Crystal  Symmetry  System  Method  Remark  Result  experiment
cubic LuAl  Pm3̄m, #221  -1.6% strain applied along the [001] axis  PBEsol  -  softest optical mode frequency at q = 0 (negative if unstable) 244.1 1/cm  -
cubic Cd₃BeTe₄  P4̄3m, #215  substitutional Li on the Cd site (LiCd)  HSE06  -  ε(0/-) − E_v 0.13 eV; E_c − ε(0/-) 1.97 eV  -
tetragonal TaPt₉Ga₂  P4/mmm, #123  -  r²SCAN  -  asymmetry parameter of the electric field gradient at Ta 0.00; electric field gradient V_zz at Ga 0.55 ×10²¹ V/m²; asymmetry parameter of the electric field gradient at Ga 0.00  -
trigonal ordered Mg₀.₅Zn₀.₅O  P3m1, #156  electrons as charge carriers  HSE06+SOC  -  Seebeck coefficient at 300 K and a carrier concentration of 1e+18 cm⁻³ -342 μV K⁻¹; Seebeck coefficient at 300 K and a carrier concentration of 1e+19 cm⁻³ -159 μV K⁻¹; Seebeck coefficient at 300 K and a carrier concentration of 1e+20 cm⁻³ -44 μV K⁻¹  -
Cu2Ag5Au5  C2/m  -  r²SCAN  -  unscreened Drude plasma energy 7.37 eV; smallest eigenvalue of the unscreened plasma frequency tensor 7.09 eV; plasmonic figure of merit −ε′/ε″ at 633 nm 4.7; solar absorptance α_s (opaque) 18 %; visible transmittance T_vis at a film thickness of 10 nm 55 %; hyperbolic bandwidth 0.00 eV  -
trigonal SrMg₂F₆  P3̄1m, #162  -  r²SCAN  -  average on-site harmonic force constant for strontium 124 N/m; average on-site harmonic force constant for magnesium 213 N/m; average on-site harmonic force constant for fluorine 110 N/m  -
trigonal BaCrIO₆  P312, #149  -  r2SCAN+SOC  -  magnetocrystalline anisotropy energy per unit volume 0.086 MJ/m³; E_MAE 0.072 meV per magnetic atom  -
trigonal SbBP₂  P3m1, #156  -  r²SCAN  -  ρ 4.098 g/cm³; average nearest-neighbour interatomic distance 2.204 angstrom; unit-cell edge length a 3.424 angstrom; lattice parameter c 15.53 angstrom; average distance from the Sb site to its 4 nearest neighbors 2.742 angstrom  -
monoclinic Bi₄O₃(BO₃)₂  P2₁/c, #14  -  r²SCAN  -  rms vibrational amplitude of bismuth along a single axis at T = 298 K 0.088 angstrom; rms vibrational amplitude of boron along a single axis at T = 298 K 0.091 angstrom; rms vibrational amplitude of oxygen along a single axis at T = 298 K 0.110 angstrom  -
Im-3m Ta(110) on F-43m CdSe(110)  -  -  r2SCAN+rVV10 with HSE06 band edges  this method failed a lab check: a barrier's change between two metals on one substrate  Schottky barrier height for electrons -0.15 eV; Schottky barrier height for holes 1.54 eV  -
ScHfRhZn  P4mm  -  AM05  -  formation energy from the elements -0.59 eV/atom  -
TiN on a Ga₂AsSb(110) substrate  -  -  r2SCAN with HSE06 band edges  this method failed a lab check: a barrier's change between two contacts on one III–V crystal; this method failed a lab check: a barrier's change between two nitrides or other such compounds on Si or Ge  Schottky barrier height for electrons 0.01 eV; Schottky barrier height for holes 0.41 eV  -
monoclinic Ca₅CdO₆  C2/m, #12  -  r²SCAN  -  band gap pressure coefficient 49.2 meV/GPa; calculated change in band gap per unit volumetric strain -5.96 eV; calculated V(∂E_g^dir/∂V) -7.07 eV; bulk modulus under hydrostatic loading 121 GPa  -
Rh3Cu2  R-3m  -  PET-OMAD-S (machine-learned potential)  without LO-TO splitting  ω_max(Γ) 251 1/cm  -
tetragonal Ti₈PdAg₃  P4/mmm, #123  -  r²SCAN  -  interband imaginary permittivity ε″ at 0.5 eV 44; interband imaginary permittivity ε″ at 0.75 eV 33; interband imaginary permittivity ε″ at 1 eV 32; interband imaginary permittivity ε″ at 1.25 eV 29; interband imaginary permittivity ε″ at 1.5 eV 35; interband imaginary permittivity ε″ at 2 eV 29  -
single-layer ZrS₂/AuAl₂(111)  -  -  r2SCAN+rVV10  -  unrelaxed work of adhesion 1.020 J m⁻²; monolayer–substrate separation 2.256 angstrom; contact work function 4.505 eV  -
non-crystalline silicon lanthanum titanium oxide (La/(Si+La+Ti) = 0.36, Ti/(Si+La+Ti) = 0.08)  -  -  r2SCAN+rVV10  a learned potential made the glass  mass density 4.09 g/cm³  -
tetragonal Ti₂PtGa  P4/mmm, #123  -  r²SCAN  -  bulk modulus K 161 GPa  -
monoclinic GaAl₂P₃  Cc, #9  substitutional Zn on the Al site (ZnAl)  a hydrogen-like model (on r2SCAN's band mass)  a hydrogen-like estimate  acceptor CTL w.r.t. VBM 0.08 eV; depth of the defect's deepest level from the nearer band edge 0.08 eV  -
orthorhombic Nb₃Be₂Si₂  Immm, #71  -  r2SCAN, harmonic  -  r2SCAN frequency of the lowest optical mode at Γ (negative values denote imaginary frequencies) 145 1/cm; highest Γ-point phonon frequency without LO-TO splitting (r2SCAN) 832 1/cm; r2SCAN minimum phonon frequency ω_min over cell-doubling modes (< 0 if imaginary) 86 1/cm; r2SCAN imaginary soft-mode frequency (most negative value, 0 if none) 0 1/cm; maximum phonon energy ħω_max (r²SCAN) 836 1/cm; r²SCAN mean phonon frequency 352 1/cm  -
rhombohedral PbTiO₃  R3m, #160  -  r²SCAN  -  ε_s 177.6  PbTiO3 (tetragonal perovskite, P4mm): static permittivity = 200 (298 K)
BaZrV2O8  P-3m1  -  r²SCAN  -  energy offset between the first and second valence bands 0.12 eV  -
monoclinic Ba₃Sr₂CaTe₆  C2/m, #12  temp. 600 K  r2SCAN+rVV10  -  phonon thermal conductivity in the a direction inside one 100 nm grain 1.7 W/m-K; intragranular κ_lat along the b axis (grain size 100 nm) 1.8 W/m-K; lattice contribution to the thermal conductivity along c within one grain of size 100 nm 1.8 W/m-K  -
YAgSe2  C2/m  -1% biaxial strain in the (010) plane  HSE12  -  calculated smallest direct gap 2.930 eV  -
monoclinic In₂GaF₅  C2/c, #15  -  r2SCAN+rVV10  -  elastic tensor component C44 8.6 GPa; elastic tensor component C55 18.0 GPa; elastic tensor component C66 3.2 GPa; elastic tensor component C15 -3.8 GPa; elastic tensor component C25 1.7 GPa; elastic tensor component C35 -14.0 GPa  -
orthorhombic LaMnFeO₅  Pbam, #55  -  HSE06  -  calculated direct gap E_g^dir 3.05 eV  -
bcc Pd  -  -  LDA  -  volume 14.3 Å^3/atom  Pd (Fm-3m): volume = 14.75 Å³/atom (diffraction)
hexagonal Mn₄FeGe₃  P6₃22, #182  -  r²SCAN  -  volume 13.9 Å^3/atom  -
tetragonal Ni₄RhPd₄  I4/mmm, #139  -  r²SCAN  -  μ_Ni 1.00 μB; μ_Rh 1.06 μB; μ_Pd 0.33 μB  -
HoNiB4  I4/mmm  -  r²SCAN  -  unscreened Drude plasma energy 2.82 eV; lowest plasmon energy 19.86 eV; solar absorptance α_s (opaque) 49 %; visible transmittance T_vis at a film thickness of 10 nm 30 %; hyperbolic bandwidth 0.00 eV; average interband ε₂ between 800 and 2500 nm 29  -
α-quartz GeO₂  P3₁21, #152  interstitial In diffusion, charge state +3  r²SCAN  -  E_m along [0 0 1] 0.43 eV; upper bound to the energy barrier for migration in three dimensions 1.55 eV  -
orthorhombic Ba₄InGe₃  Pmm2, #25  -  r²SCAN  -  Ba 5p orbital occupancy per atom 6.0; normalized first moment of the occupied Ba 5p projected density of states about E_F -14.09 eV; In 5s orbital occupancy per atom 1.5; normalized first moment of the occupied In 5s projected density of states about E_F -5.16 eV; In 5p orbital occupancy per atom 2.7; normalized first moment of the occupied In 5p projected density of states about E_F -1.72 eV  -